First-principles data

Formula, Symmetry, Case, Functional, Remark, Result, expt.
F-43m CdTe(110) on I4/mmm Rb2CaH4(001), -, -, r2SCAN+rVV10, -, work of separation W_sep 0.332 J/m²; shortest film–substrate distance 1.79 angstrom; interface dipole 2.51 eV, -
MgIn2O4, Cmce, -, r²SCAN, -, volume 12.2 Å3/atom, -
Mo2Cu3O10, P2_1/c, -, r²SCAN, without LO-TO splitting, ω_max(Γ) 976 cm-1, -
orthorhombic SrSi6N8(010)/tetragonal PtS(112) junction, -, -, r2SCAN+rVV10 with HSE06 band edges, -, VBM of SrSi6N8 relative to PtS -0.92 eV; CBM of SrSi6N8 relative to PtS 1.95 eV, -
In5Mg3TlTe12, C2, -, r2SCAN+rVV10, -, elastic shear modulus 14 GPa; modulus of elasticity 36 GPa, -
UInBa2O6, I4/m, -, r2SCAN+U, -, effective mass of electrons 2.20 m0, -
CdTi2, I4/mmm, -, r²SCAN, -, formation energy per atom -0.09 eV per atom, -
Cu3Sr2O5, Cmmm, -, PBEsol+DMFT, -, highest long-lived on-site d-electron moment in the paramagnetic (PM) phase 0.335 Bohr magnetons; maximum short-time (τ = 0) d-shell moment 0.906 Bohr magnetons; quasiparticle mass enhancement factor m*/m_b 3.058, -
ordered AgIn0.5Al0.5Te2, I-4, -, r2SCAN+rVV10, -, effective mass of electrons in the (001) plane 0.12 m0; electron effective mass m_e* along the c direction 0.13 m0, -
glassy O0.6364Zr0.1818Al0.1818, -, interstitial chlorine, HSE, this method missed its lab check; a learned potential made the glass, "standard deviation over sites of the vertical charge transition level above the VBM, charge 0 to -1 0.18 eV", -
CaSn2GeTe4, P2/m, -, r2SCAN+rVV10 shifted to the HSE06 gap, -, calculated optical absorption onset relative to E_g 0.32 eV; direct absorption onset at α = 10 μm⁻¹ 1.23 eV; direct absorption coefficient at 589 nm 86 per μm; η_max of an ideal 0.5 μm thick solar cell (direct transitions only) 12.2 %, -
PdSc6P2Se3, C2/m, -, r²SCAN, -, elastic shear modulus 49.0 GPa; modulus of elasticity 125 GPa; Poisson coefficient 0.27; calculated density 4.71 g/cm^3; bulk modulus B 90.2 GPa; universal anisotropic index 0.64, -
RbAuI4O12, C2, -, r²SCAN, -, hole effective mass at 8° from the normal to the bc plane 9.7 m0; hole mass 8° off the c-axis 13 m0; m_h* along b 16 m0, -
GaCaBaF7, P2/c, -, r²SCAN, -, strongest infrared line wavenumber 295 cm-1; integrated IR intensity (strongest peak) 214 km/mol; sum of infrared (IR) band intensities 2393 km/mol; largest ω_LO among the polar modes 581 cm-1, -
Ga8Au2Pt3, Cmmm, -, r²SCAN, -, mean Bader basin volume V_Bader of Pt 21.2 Å³; mean Bader basin volume V_Bader of Au 23.6 Å³; mean Bader basin volume V_Bader of Ga 14.4 Å³, -
SnV8Hf3, P3m1, -, r²SCAN, -, V_zz(Sn) -2.11 ×10²¹ V/m²; asymmetry parameter of the electric field gradient at Sn 0.24, -
CdCa5Se6, C2/m, -, r2SCAN+rVV10, -, average Ca Bader charge 1.50 e; average Cd Bader charge 0.94 e; average Se Bader charge -1.40 e, -
CuBiO3, Pnma, -, r²SCAN, -, electron effective mass along a 1.6 m0; electron effective mass along the b axis 1.9 m0; electron effective mass m_e* along the c direction 3.4 m0, -
AlNa3K6Sb4, P6_3/mmc, -, r2SCAN+rVV10, -, percent expansion of the a axis for 1% volume expansion 0.33; linear strain along c (%) per 1% increase in volume 0.34, -
ilmenite (FeTiO3), -, -, HISS, -, volume 10.4 Å3/atom, volume 10.53 Å³/atom (diffraction)
orthorhombic BaZnOS(011) on a X1-La2SiO5(100) substrate, -, -, r2SCAN+rVV10, -, work of separation W_sep 0.789 J/m²; shortest film–substrate distance 1.97 angstrom; interface dipole 0.616 eV, -
GaCl (gallium monochloride), C2/m, -, B3LYP, -, calculated min. direct gap 1.711 eV, -
CuRhYMg, F-43m, -, r²SCAN, -, electron-phonon interaction constant lambda 0.755; electronic MFP λ_e (T = 300 K) 3.737 nm, -
PrYCu2O4, P-3m1, -, r²SCAN, -, effective mass of holes in the a–b plane 4.0 m0; m_h* (∥ c) 3.1 m0, -